ScZr2N2 [Immm] / HSE06 hybrid DFT / density of states within about 0.2 eV of the Fermi energy 0.456 states/eV per atom
VTi$_2$C$_3$ [I4/mmm], (100) face, 9.0 Å thick / MGGAC / density of states within about 0.2 eV of the Fermi energy 0.406 states/eV per atom
Co2FeAl [Fm-3m], -2% biaxial strain in the (001) plane / r2SCAN+rVV10 / density of states within about 0.2 eV of the Fermi energy 0.250 states/eV per atom / average electron speed at the Fermi level 6.497 10⁵ m/s / spin polarization near the Fermi level 48.19 % / largest on-site spin moment 2.926 Bohr magnetons / strain-induced change in total energy 8.560 meV atom⁻¹ / mean in-plane stress σ$_∥$ (positive = tensile) -6.238 GPa; vs experiment: CoFe0.5Al0.5 (Pm-3m): ordered moment = 2.68 μB (film, 10 nm, for Fe, 300 K, XMCD sum rules)
NbHf [Fd-3m] / GGA-PBEsol / density of states within about 0.2 eV of the Fermi energy 1.623 states/eV per atom / average electron speed at the Fermi level 4.296 10⁵ m/s / intraband plasma frequency ω$_p$ (isotropic average) 7.059 eV / orientationally averaged ρλ figure of merit 4.973 10⁻¹⁶ Ω m²
IrTa$_4$ [I4/m] / GGA-PBEsol / density of states within about 0.2 eV of the Fermi energy 0.572 states/eV per atom / arithmetic mean of the Voigt and Reuss shear moduli 89.36 GPa / polycrystalline Young's modulus (Hill) 238.9 GPa / C$_{11}$ 361.1 GPa / C$_{12}$ 181.7 GPa / C$_{13}$ 191.4 GPa
Hf3Ti3CoSeS [P-6] / GGA-PBEsol / density of states within about 0.2 eV of the Fermi energy 0.611 states/eV per atom / arithmetic mean of the Voigt and Reuss shear moduli 84.95 GPa / polycrystalline Young's modulus (Hill) 215.7 GPa / C$_{11}$ 253.5 GPa / C$_{12}$ 94.73 GPa / C$_{13}$ 114.7 GPa
Sc2HfN2 [R-3m] / r2SCAN+rVV10+SOC / density of states within about 0.2 eV of the Fermi energy 0.519 states/eV per atom
BiZrHf [I4mm], (110) face, 5.3 Å thick / HISS (remark: doubtful) / density of states within about 0.2 eV of the Fermi energy 0.738 states/eV per atom
CdAuZr$_2$ [P4mm] / r2SCAN meta-GGA / density of states within about 0.2 eV of the Fermi energy 0.335 states/eV per atom / average electron speed at the Fermi level 5.198 10⁵ m/s / intraband plasma frequency ω$_p$ (isotropic average) 3.550 eV / intraband plasma frequency ω$_p$ (E ∥ ab) 4.059 eV / intraband plasma frequency ω$_p$ (E ∥ c) 2.204 eV / orientationally averaged ρλ figure of merit 23.76 10⁻¹⁶ Ω m²
AlTiNb [Imma] / r2SCAN meta-GGA / density of states within about 0.2 eV of the Fermi energy 0.885 states/eV per atom / intraband plasma frequency ω$_p$ (isotropic average) 3.922 eV / orientationally averaged ρλ figure of merit 11.11 10⁻¹⁶ Ω m²
NiAs-type SnIr [P6$_3$/mmc] / MS1 / density of states within about 0.2 eV of the Fermi energy 0.392 states/eV per atom / average electron speed at the Fermi level 8.062 10⁵ m/s
ZnPd$_6$Ta [P4/mmm], at a pressure of 9 GPa / MS-B86bl (remark: doubtful) / density of states within about 0.2 eV of the Fermi energy 0.421 states/eV per atom